Calculated properties

DFT-r2SCAN predicts that NdPt in No. 62 (remark: 4f levels left out) has an energy above hull of 0.0 meV/atom, a states at Fermi level of 0.53 per eV per atom, an unenhanced Sommerfeld coefficient of 2.50 mJ/(mol K²), a density of 11.71 g/cm³ and a formation energy with spin-orbit coupling of -1.233 eV/atom. Measurements on it find a formation enthalpy of -208.8 kJ/mol (direct synthesis calorimetry at 1477 K).

DFT-r2SCAN predicts that La5YN5 in No. 12 has an energy above hull of 62 meV/atom, a cohesive energy of 5.76 eV/atom, a states at Fermi level of 0.32 per eV per atom, an unenhanced Sommerfeld coefficient of 8.5 mJ/(mol K²) and a density of 6.66 g/cm³.

DFT-r2SCAN predicts that MgAu14Ga in No. 123 has an energy above hull of 26 meV/atom, a cohesive energy of 3.39 eV/atom, a states at Fermi level of 0.33 per eV per atom, an unenhanced Sommerfeld coefficient of 12.3 mJ/(mol K²), a density of 17.05 g/cm³ and a formation energy with spin-orbit coupling of -0.112 eV/atom.

DFT-r2SCAN gives Mo2CrGe in P42/mmc an energy above hull of 48 meV/atom, a cohesive energy of 4.72 eV/atom, a states at Fermi level of 0.52 per eV per atom, an unenhanced Sommerfeld coefficient of 4.88 mJ/(mol K²) and a density of 9.05 g/cm³.

DFT-r2SCAN predicts that Y2Nb4Zn3C3 in No. 15 has an energy above hull of 29 meV/atom, a cohesive energy of 5.65 eV/atom, a states at Fermi level of 0.43 per eV per atom, an unenhanced Sommerfeld coefficient of 12.1 mJ/(mol K²) and a density of 6.85 g/cm³.

DFT-r2SCAN gives ScHfRuAl in No. 99 an energy above hull of 52 meV/atom, a cohesive energy of 5.69 eV/atom, a states at Fermi level of 0.33 per eV per atom, an unenhanced Sommerfeld coefficient of 3.12 mJ/(mol K²), a density of 8.22 g/cm³ and a formation energy with spin-orbit coupling of -0.622 eV/atom.

DFT-r2SCAN predicts that MnIr5 in No. 10 has an energy above hull of 18 meV/atom, a cohesive energy of 6.64 eV/atom, a states at Fermi level of 0.77 per eV per atom, an unenhanced Sommerfeld coefficient of 10.92 mJ/(mol K²), a density of 20 g/cm³ and a formation energy with spin-orbit coupling of -0.167 eV/atom.

DFT-r2SCAN gives Sc3CuN in No. 221 an energy above hull of 80 meV/atom, a cohesive energy of 5.07 eV/atom, a states at Fermi level of 0.67 per eV per atom, an unenhanced Sommerfeld coefficient of 7.90 mJ/(mol K²) and a density of 4.24 g/cm³.